DFT results

Cu4CdZnSn2S8 (P-42m), Va_Zn defect, in the growth that favours it most by r2SCAN with HSE06 band edges (remark: further charges may be stable) → formation energy (E_F = E_g/2) 1.36 eV
A15 V3Ga (Pm-3n) by r2SCAN → average DOS within approximately ±0.4 eV of the Fermi level 1.167 states/eV per atom, spin polarisation near the Fermi level -20.65 %, largest local spin magnetic moment μ_spin 0.473 μ_B
Ba4Al6O12Te (I-43m) by PBEsol0 → calculated direct band gap 4.301 eV
La3RhGa (C2/m) by r2SCAN → volume 29 Å³/atom
YFe4Sb2 (P42/mnm) by r2SCAN → electronic density of states at the Fermi level N(E_F) 0.55 per eV per atom
delafossite CuInO2 (R-3m) by r2SCAN → wavenumber of the strongest IR band 379 cm-1, integrated intensity of the strongest infrared band 1057 km/mol per formula unit, volume-normalised total infrared band strength 31.80 km/mol per Å³, strongest IR peak intensity normalized to the sum of all IR intensities 61 %, maximum phonon frequency ω_max at the Gamma point (no NAC) 671 cm-1 [measured: highest zone-centre phonon = 678 cm⁻¹ (3-layer polytype, powder, Raman)]
non-crystalline Ge41As20Te31Se8 by r2SCAN+rVV10 (remark: a learned potential made the glass) → gravimetric density 5.204 g/cm³, E-modulus 31.3 GPa, ⟨CN⟩ 3.02, bond length averaged over all bonds 2.577 Å, energy of formation 0.0498 eV per atom
MgCd2Se2S (Cmc21) by r2SCAN+rVV10 → average Bader charge of Mg 1.66 e, average Bader charge of Cd 0.85 e, average Bader charge of Se -1.03 e, average Bader charge of S -1.31 e
InTe2Se (P21/m), p-type carriers by r2SCAN+SOC (remark: The undoped crystal's own electrons and holes change the coefficient by 10 μV/K or more up to 10²¹ per cm³ at 300 K, up to 10²¹ at 600 K and up to 10²¹ at 900 K, and the second set's often at heavier doping and lower temperature too. Those values, of which some even have their sign reversed, hang on the overlap, and on giving electrons and holes the same relaxation time. r2SCAN can close a real gap) → Seebeck coefficient S at T = 600 K and doping concentration 1e+18 cm⁻³ 0 μV K⁻¹, Seebeck coefficient S at T = 600 K and doping concentration 1e+19 cm⁻³ 0 μV K⁻¹, Seebeck coefficient S at T = 600 K and doping concentration 1e+20 cm⁻³ -1 μV K⁻¹, Seebeck coefficient S at T = 600 K and doping concentration 1e+21 cm⁻³ -3 μV K⁻¹
Pd12Au6Al (R-3) by r2SCAN → volume 16 Å³/atom
Sb3O2S3 (I4/mmm) by r2SCAN+rVV10 → Re ε_r at 633 nm wavelength 2.5, imaginary part of the dielectric function at 633 nm 13
Li3AuO3 (P42/mnm) by r2SCAN → specific heat c_v at 298 K 0.482 J/(g K)